Simulation summary

1. CoAlO3 (space group R-3, rhombohedral), temperature: 300: r2SCAN lattice thermal conductivity along the most conductive direction at room temperature (BTE, r2SCAN) 43.28 W m-1 K-1, Tr(κL)/3 of the isotopically pure material at room temperature (BTE, r2SCAN functional) 42.76 W m-1 K-1, proportion of heat-carrying phonon scattering due to four-phonon interactions in an r2SCAN BTE calculation at room temperature 1.7 %, cutoff MFP giving half of the total lattice thermal conductivity at room temperature by the BTE with the r2SCAN meta-GGA 81.3 nm, r2SCAN phonon thermal conductivity in the a direction at room temperature from Boltzmann transport theory 43.28 W m-1 K-1, κph(300 K) parallel to b from the Peierls–Boltzmann equation at the r²SCAN level 43.28 W m-1 K-1
2. Ca3Ga2N4 (space group C2/c): r2SCAN lattice thermal conductivity along the most conductive direction at room temperature (BTE, r2SCAN) 5.70 W m-1 K-1
3. GaRh3O6 (space group R3, rhombohedral), temperature: 300: r2SCAN lattice thermal conductivity along the most conductive direction at room temperature (BTE, r2SCAN) 31.42 W m-1 K-1, Tr(κL)/3 of the isotopically pure material at room temperature (BTE, r2SCAN functional) 30.93 W m-1 K-1, proportion of heat-carrying phonon scattering due to four-phonon interactions in an r2SCAN BTE calculation at room temperature 3.0 %, cutoff MFP giving half of the total lattice thermal conductivity at room temperature by the BTE with the r2SCAN meta-GGA 144.4 nm, r2SCAN phonon thermal conductivity in the a direction at room temperature from Boltzmann transport theory 31.42 W m-1 K-1, κph(300 K) parallel to b from the Peierls–Boltzmann equation at the r²SCAN level 31.42 W m-1 K-1
4. monoclinic copper germanium sulphide: r2SCAN lattice thermal conductivity along the most conductive direction at room temperature (BTE, r2SCAN) 6.47 W m-1 K-1
5. Tl2MgSnTe4 (space group I-42m), temperature: 300: r2SCAN+rVV10 lattice thermal conductivity along the most conductive direction at room temperature (BTE, r2SCAN) 0.55 W m-1 K-1, Tr(κL)/3 of the isotopically pure material at room temperature (BTE, r2SCAN functional) 0.37 W m-1 K-1, proportion of heat-carrying phonon scattering due to four-phonon interactions in an r2SCAN BTE calculation at room temperature 28.9 %, cutoff MFP giving half of the total lattice thermal conductivity at room temperature by the BTE with the r2SCAN meta-GGA 3.6 nm, r2SCAN phonon thermal conductivity in the a direction at room temperature from Boltzmann transport theory 0.27 W m-1 K-1, κph(300 K) parallel to b from the Peierls–Boltzmann equation at the r²SCAN level 0.27 W m-1 K-1
6. gallium monosulfide (space group P2/m, monoclinic), temperature: 300: r2SCAN lattice thermal conductivity along the most conductive direction at room temperature (BTE, r2SCAN) 17.03 W m-1 K-1, Tr(κL)/3 of the isotopically pure material at room temperature (BTE, r2SCAN functional) 10.35 W m-1 K-1, proportion of heat-carrying phonon scattering due to four-phonon interactions in an r2SCAN BTE calculation at room temperature 6.9 %, cutoff MFP giving half of the total lattice thermal conductivity at room temperature by the BTE with the r2SCAN meta-GGA 90.9 nm, r2SCAN phonon thermal conductivity in the a direction at room temperature from Boltzmann transport theory 8.21 W m-1 K-1, κph(300 K) parallel to b from the Peierls–Boltzmann equation at the r²SCAN level 17.03 W m-1 K-1; vs experiment: GaS (P63/mmc): thermal conductivity 10 W/(m K) (single crystal, in the basal plane, 295 K, steady-state heat flow)
7. Zn2AlO2N (space group Cmc2_1, orthorhombic): r2SCAN lattice thermal conductivity along the most conductive direction at room temperature (BTE, r2SCAN) 26.67 W m-1 K-1
8. CuPdSbS3 (space group P2_12_12_1, orthorhombic): r2SCAN+rVV10 lattice thermal conductivity along the most conductive direction at room temperature (BTE, r2SCAN) 4.12 W m-1 K-1